Computed values

compound  space group  system  method  mean atomic volume [Å^3/atom]  experimental value
niobium carbide Nb2C  P-3m1, trigonal  pressure: 12 GPa  DFT (r2SCAN)  13.5  -
ordered ZnS0.5Te0.5  R3m, rhombohedral  -1% strain applied along the [0001] axis  DFT (PBEsol)  23.3  -
Y3MgH4  P4/mmm  -  DFT (PBE)  15.8  -
WSiC2  P-4m2  -  DFT (r2SCAN)  11.7  -
FeScO3  Pm-3m  -  r2SCAN+U  10.9  -
barium actinium copper oxide BaAcCu2O5  P4/mmm, tetragonal  -  DFT (r2SCAN)  13.9  -
tungsten vanadium carbide WVC2  P-6m2, hexagonal  -  DFT (PBEsol)  11.2  -
BaMgSeTe  P63mc, hexagonal  -  r2SCAN+rVV10  35.9  -
sodium scandium selenide NaScSe2  Fd-3m, cubic  -  DFT (PBE)  23.1  -
MgPt8Ag intermetallic  C2/m, monoclinic  -  DFT (PBE)  15.8  -
barium calcium nitride Ba2CaN2  I4/mmm, tetragonal  -  PBE+D4  25.4  -
Ra3Ba  P63/mmc  -  DFT (r2SCAN)  71.4  -
hafnium tungsten nitride HfWN  P3m1, trigonal  -  PW91  13.8  -
FHOZn  Pnma, orthorhombic  -  DFT (r2SCAN)  9.3  volume = 9.38 Å³/atom (diffraction)
Cs2KBi intermetallic  P63/mmc, hexagonal  -  DFT (r2SCAN)  53.5  -
NSiTi  I41md, tetragonal  -  PET-OMat-S (machine-learned potential)  11.4  -
gold tungsten sulfide Au2WS4  P222, orthorhombic  -  rev-vdW-DF2  23.5  -
WReAl2 intermetallic  P4mm, tetragonal  -  DFT (r2SCAN)  14.7  -
alpha-B6O  -  -  PET-OMat-S+D3(BJ) (machine-learned potential)  7.3  volume = 7.34 Å³/atom (diffraction)
N12P5Sr9  P-1, triclinic  -  hybrid DFT (HSE06)  15.7  -
potassium chromium fluoride KCr2F7  Imma, orthorhombic  -  r2SCAN+U  14.8  -
yttrium ruthenium silicide YRu2Si2  I4/mmm, tetragonal  -  DFT (PBE)  16.8  -
potassium tantalum oxide KTaO3  Pm-3m, cubic  pressure: 4 GPa  PET-OMAD-S (machine-learned potential)  12.4  KTaO3 (Pm-3m) at ambient pressure: volume = 12.69 Å³/atom (298 K, diffraction)
cubic perovskite Cl3CsPb  -  -  DFT (r2SCAN)  36.4  volume = 35.22 Å³/atom (diffraction)